First-principles data

monoclinic trifluorophosphine sulfide (PSF$_3$) (P2$_1$/c) | r²SCAN+D3 | density: 2.21 g/cm3
hexagonal CdCuSi (P6$_3$/mmc) | PET-MAD-S 1.6 (machine-learned potential) | elastic stiffness coefficient c$_{11}$: 145.8 GPa | elastic stiffness coefficient c$_{12}$: 95.10 GPa | elastic stiffness coefficient c$_{13}$: 63.00 GPa | elastic stiffness coefficient c$_{33}$: 71.29 GPa | elastic stiffness coefficient c$_{44}$: -5.31 GPa
RbAuI3 (C2/m) | GGA-PBE | V/N: 44.5 A^3/atom [measured: volume 40.85 Å³/atom (295 K, diffraction)]
Pd2Pb2Ge (Cmc21) | r²SCAN | net spin moment: 0.00 μ_B/atom
monoclinic Ni$_4$BeB$_4$ (C2/c) | a learned potential, at 300 K with vibrations, on a structure that the potential relaxed and DFT didn't | vibrationally corrected equilibrium volume at 300 K (machine learning interatomic potential): 7.94 A^3/atom
tetragonal SrMnSi$_2$O$_6$ (I4/m) | r²SCAN+U | density: 3.52 g/cm3 | formation energy ΔE$_{cp}$ relative to the most competing phases: 91 meV per atom
zinc-blende beryllium selenide (F-43m), (001) in-plane biaxial strain of -0.75% | GFN1-xTB (tight binding) | V/N: 16.8 A^3/atom
Ba2SrAg3P3 (P-6m2) | HSEsol | calculated smallest valence-to-conduction band separation at the same k-point: 1.04 eV | density: 5.88 g/cm3 | formation energy ΔE$_{cp}$ relative to the most competing phases: 18 meV per atom
hexagonal KBC$_7$ (P-6m2), temperature: 300 | Boltzmann equation in PET-MAD (on a structure that the potential relaxed and DFT didn't) | phonon mean free path at 50% cumulative lattice thermal conductivity at 300 K (BTE, machine-learning potential): 34.5 nm
rhombohedral distrontium nitride (Sr$_2$N) (R-3m) | rev-vdW-DF2 | density: 3.63 g/cm3 | formation energy ΔE$_{cp}$ relative to the most competing phases: -88 meV per atom | DOS at E$_F$: 0.34 per eV per atom [measured: density 3.547 g/cm³ (X-ray)]
Ba3ZnNb2O9 (P-3m1) | r²SCAN | highest Γ-point phonon frequency without LO–TO splitting: 785 cm⁻¹ | phonon frequency ω of the strongest Raman-active mode with 120 < ω < 400 cm⁻¹: 374 cm⁻¹ | scattering efficiency S of the strongest band at Raman shifts from 120 to 400 cm⁻¹: 88.4 10⁻⁹ per cm and steradian | total Raman dS/dΩ (non-LO modes, 120–400 cm⁻¹): 118.5 10⁻⁹ per cm and steradian | peak area of the strongest Raman mode in the 120–400 cm⁻¹ region normalized to the area of the entire spectrum: 14 % [measured: highest zone-centre phonon 783.7 cm⁻¹ (powder, 295 K, Raman)]
ReC (P-6m2) | r²SCAN | V/N: 10.0 A^3/atom
BaZnIn (P63/mmc) | r²SCAN | bulk modulus B: 32 GPa
HfZrP2I2 (Pm) | PBE+D3(BJ) | static dielectric constant ε$_0$: 19.0
RbTiCl3 (P-6m2) | GGA-PBE | density: 2.95 g/cm3 | formation energy ΔE$_{cp}$ relative to the most competing phases: 24 meV per atom | cohesive energy: 3.78 eV atom⁻¹
rhombohedral potassium fluoroboratoberyllate (KBe$_2$(BO$_3$)F$_2$) (R32) | HSE | calculated electronic band gap: 8.14 eV [measured: optical gap 9.7 eV (7 K, lowest)]
(110)-oriented tetragonal CoPtAl$_2$ surface (P4/mmm), 4.2 Å thick layer | GGA-PBE | D(E) averaged from about 0.2 eV below to about 0.2 eV above E$_F$: 0.758 states/eV per atom | near-E$_F$ spin polarization: -23.11 % | maximum spin magnetic moment on a single atom: 0.645 μ_B
Ge<sub>2</sub>Ni<sub>2</sub>Tb (I4/mmm) | r²SCAN | density: 8.79 g/cm3 | DOS at E$_F$: 0.61 per eV per atom
scheelite-type silver pertechnetate (I4$_1$/a) | r²SCAN | net spin moment: 0.00 μ_B/atom
ZrTiS4 (P2/m) | HSE06+D3 | calculated smallest valence-to-conduction band separation at the same k-point: 1.01 eV | density: 3.77 g/cm3 | formation energy ΔE$_{cp}$ relative to the most competing phases: 25 meV per atom
Ca3Cu3AsP2 (P63/mmc) | r²SCAN+rVV10 | density: 4.44 g/cm3 | formation energy ΔE$_{cp}$ relative to the most competing phases: 7 meV per atom | cohesive energy: 4.22 eV atom⁻¹
triclinic Na$_2$Cu$_2$Si$_4$O$_{11}$ (P-1) | GGA-PBE | V/N: 14.5 A^3/atom [measured: volume 13.62 Å³/atom (298 K, diffraction)]
monoclinic Cu$_2$Ga$_2$Se$_3$S (C2) | r²SCAN | minimum vertical gap E$_g$,dir of the model's initial r²SCAN bands: 0.72 eV [measured: CuGaS0.5Se1.5 (alloy, I-42d): optical gap 1.67 eV (absorption)]
Pr2Rh2Cd (P4/mbm) | r²SCAN+rVV10 | V/N: 22.6 A^3/atom